{"compound": "monoclinic nickel rhodium vanadium oxide NiRhVO5", "space_group": "C2/c, no. 15", "method": "r²SCAN+U", "max. atomic moment [Bohr magnetons]": 1.67, "magnetization [T]": 0.00, "energetic preference for ferromagnetism over the lowest-lying alternative ordering [meV per magnetic atom]": -9}
{"compound": "orthorhombic sodium manganese osmium oxide Na3Mn2OsO6", "space_group": "Fddd, no. 70", "method": "r2SCAN", "remark": "the magnetic order is undecided", "max. atomic moment [Bohr magnetons]": 4.08, "magnetization [T]": 0.62, "energetic preference for ferromagnetism over the lowest-lying alternative ordering [meV per magnetic atom]": -96}
{"compound": "cubic copper manganese oxide CuMnO3", "space_group": "Im-3, no. 204", "method": "r2SCAN", "remark": "the magnetic order is undecided", "max. atomic moment [Bohr magnetons]": 2.39, "magnetization [T]": 0.56, "Fermi-level spin polarization magnitude [%]": 37, "energetic preference for ferromagnetism over the lowest-lying alternative ordering [meV per magnetic atom]": 0.0}
{"compound": "tetragonal gadolinium cobalt zinc silicide GdCo4ZnSi3", "space_group": "P4/mmm, no. 123", "method": "r2SCAN", "max. atomic moment [Bohr magnetons]": 7.07, "magnetization [T]": 0.00, "Fermi-level spin polarization magnitude [%]": 0.0, "energetic preference for ferromagnetism over the lowest-lying alternative ordering [meV per magnetic atom]": -13}
{"compound": "orthorhombic lithium cobalt oxide Li5CoO4", "space_group": "Pmmn, no. 59", "method": "r2SCAN", "max. atomic moment [Bohr magnetons]": 2.72, "magnetization [T]": 0.00, "energetic preference for ferromagnetism over the lowest-lying alternative ordering [meV per magnetic atom]": -3}
{"compound": "trigonal calcium yttrium phosphide CaY5P4", "space_group": "P-3m1, no. 164", "method": "r2SCAN", "remark": "the magnetic order is undecided", "max. atomic moment [Bohr magnetons]": 0.06, "magnetization [T]": 0.00, "Fermi-level spin polarization magnitude [%]": 0.0, "energetic preference for ferromagnetism over the lowest-lying alternative ordering [meV per magnetic atom]": 1}
{"compound": "monoclinic Al4CrO5(OH)5", "space_group": "Cm, no. 8", "method": "r²SCAN+rVV10", "max. atomic moment [Bohr magnetons]": 2.40, "magnetization [T]": 0.00, "energetic preference for ferromagnetism over the lowest-lying alternative ordering [meV per magnetic atom]": -2}
{"compound": "triclinic cobalt manganese fluoride Co3MnF12", "space_group": "P-1, no. 2", "method": "r²SCAN+U", "max. atomic moment [Bohr magnetons]": 3.10, "magnetization [T]": 0.37, "energetic preference for ferromagnetism over the lowest-lying alternative ordering [meV per magnetic atom]": -55}
{"compound": "ZnMnN2", "space_group": "P1", "method": "r2SCAN", "max. atomic moment [Bohr magnetons]": 3.05, "magnetization [T]": 0.00, "Fermi-level spin polarization magnitude [%]": 0.0, "energetic preference for ferromagnetism over the lowest-lying alternative ordering [meV per magnetic atom]": -17.1}
{"compound": "trigonal Co5S4Br2", "space_group": "P-3m1, no. 164", "method": "r²SCAN+rVV10", "max. atomic moment [Bohr magnetons]": 2.05, "magnetization [T]": 0.00, "Fermi-level spin polarization magnitude [%]": 0.0, "energetic preference for ferromagnetism over the lowest-lying alternative ordering [meV per magnetic atom]": -72}
{"compound": "tetragonal Fe2CrO4 (chromium ferrite)", "space_group": "P-4m2, no. 115", "method": "r²SCAN+U", "remark": "the magnetic order is undecided", "max. atomic moment [Bohr magnetons]": 3.99, "magnetization [T]": 0.15, "experiment": "Fe2CrO4 (spinel, Fd-3m): saturation moment per atom 0.292 μB (10 K)"}
{"compound": "rhombohedral MnSO3 (manganese sulfite)", "space_group": "R-3, no. 148", "method": "r²SCAN+U", "max. atomic moment [Bohr magnetons]": 4.26, "magnetization [T]": 0.00, "energetic preference for ferromagnetism over the lowest-lying alternative ordering [meV per magnetic atom]": -12}
{"compound": "orthorhombic NiFeO2F", "space_group": "Pnma, no. 62", "method": "r²SCAN+rVV10", "max. atomic moment [Bohr magnetons]": 3.81, "magnetization [T]": 0.67, "energetic preference for ferromagnetism over the lowest-lying alternative ordering [meV per magnetic atom]": -122}
{"compound": "tetragonal silver iron gallium sulfide Ag2FeGaS4", "space_group": "I-4, no. 82", "method": "r²SCAN+rVV10", "max. atomic moment [Bohr magnetons]": 3.56, "magnetization [T]": 0.00, "energetic preference for ferromagnetism over the lowest-lying alternative ordering [meV per magnetic atom]": -58}
{"compound": "β-sodium manganese dioxide", "method": "r2SCAN", "max. atomic moment [Bohr magnetons]": 3.20, "magnetization [T]": 0.00, "energetic preference for ferromagnetism over the lowest-lying alternative ordering [meV per magnetic atom]": -108, "experiment": "NaMnO2 (C2/m): ordered moment 2.92 μB (for Mn, neutron powder diffraction)"}
{"compound": "tetragonal Lu-Fe-Co compound LuFeCo", "space_group": "P4_122, no. 91", "method": "r2SCAN", "max. atomic moment [Bohr magnetons]": 2.66, "magnetization [T]": 0.83, "Fermi-level spin polarization magnitude [%]": 32, "energetic preference for ferromagnetism over the lowest-lying alternative ordering [meV per magnetic atom]": 186}
{"compound": "Rb2MnOF4", "space_group": "P4/mmm", "method": "r²SCAN+U", "max. atomic moment [Bohr magnetons]": 2.38, "magnetization [T]": 0.00, "energetic preference for ferromagnetism over the lowest-lying alternative ordering [meV per magnetic atom]": -108}
{"compound": "orthorhombic rubidium uranium oxide RbU2O6", "space_group": "Cmcm, no. 63", "method": "r2SCAN", "max. atomic moment [Bohr magnetons]": 0.87, "magnetization [T]": 0.00, "energetic preference for ferromagnetism over the lowest-lying alternative ordering [meV per magnetic atom]": 0.0}
{"compound": "AgMnF6", "space_group": "P4/m", "method": "r²SCAN+U", "remark": "the magnetic order is undecided", "max. atomic moment [Bohr magnetons]": 2.66, "magnetization [T]": 0.30, "Fermi-level spin polarization magnitude [%]": 46, "energetic preference for ferromagnetism over the lowest-lying alternative ordering [meV per magnetic atom]": 3}
{"compound": "triclinic iron vanadium oxide Fe3V3O10", "space_group": "P-1, no. 2", "method": "r²SCAN+U", "max. atomic moment [Bohr magnetons]": 3.98, "magnetization [T]": 0.78}
{"compound": "tetragonal thorium manganese zinc germanide ThMnZnGe2", "space_group": "P4_2/mmc, no. 131", "method": "r2SCAN", "max. atomic moment [Bohr magnetons]": 3.62, "magnetization [T]": 0.00, "Fermi-level spin polarization magnitude [%]": 0.0, "energetic preference for ferromagnetism over the lowest-lying alternative ordering [meV per magnetic atom]": -40.1}
{"compound": "tetragonal AlMoSCl4", "space_group": "P4/n, no. 85", "method": "r²SCAN+U+rVV10", "max. atomic moment [Bohr magnetons]": 1.77, "magnetization [T]": 0.00, "energetic preference for ferromagnetism over the lowest-lying alternative ordering [meV per magnetic atom]": -287}
{"compound": "KTcF6", "space_group": "R-3", "method": "r2SCAN", "max. atomic moment [Bohr magnetons]": 1.08, "magnetization [T]": 0.20, "energetic preference for ferromagnetism over the lowest-lying alternative ordering [meV per magnetic atom]": 0.0}
{"compound": "C15 ThRu2", "method": "r²SCAN+rVV10", "remark": "the magnetic order is undecided", "max. atomic moment [Bohr magnetons]": 0.21, "magnetization [T]": 0.08, "Fermi-level spin polarization magnitude [%]": 50, "energetic preference for ferromagnetism over the lowest-lying alternative ordering [meV per magnetic atom]": 2}